DFT results

a Sn (100)/AlF3 (01−12) (rhombohedral trifluoride type) stack was studied in r²SCAN+rVV10 (remark: this method failed a lab check: a work of adhesion's change between two substrates), where its work of separation equals 0.220 J/m², its work of adhesion (at most twice the metal's surface energy) equals 0.222 J/m² and its contact angle equals 129 degrees.
Within HSE, Ga vacancy in MgGa2SiN4 in I-42m is found to have a transition level above valence band (-2/-3) of 2.70 eV and a transition level below conduction band (-2/-3) of 1.49 eV.
Sn_Mg in MgYCu in C2/m (on 1 of 12 sublattice sites) was studied in MGGAC, where its density of states within about 0.4 eV of the Fermi level equals 0.653 states/eV per atom.
Within MACE-MPA-0 (machine-learned potential), MnIr5Al4 in P4/mmm is found to have an energy of formation of -0.8 eV per atom.
Within r²SCAN, BiIn3S6 in P2_1/m is found to have a hole mass (harmonic mean over directions) of 3.490 m_e.
CrN in I4/mmm was studied in GGA-PBEsol, where its volume equals 8 Å³ per atom. When CrN (Fm-3m) is measured, the volume is 8.92 Å³/atom (diffraction).
Within r²SCAN, Cs2KNaSe2 in Ibam is found to have a r2SCAN gap without the coupling of 2.75 eV.
La2Pd2Cu in Immm was studied in r²SCAN, where its interband ε2 (0.5 eV) equals 45, its interband ε2 (0.75 eV) equals 43, its interband ε2 (1 eV) equals 32, its interband ε2 (1.25 eV) equals 23, its interband ε2 (1.5 eV) equals 23 and its interband ε2 (2 eV) equals 14.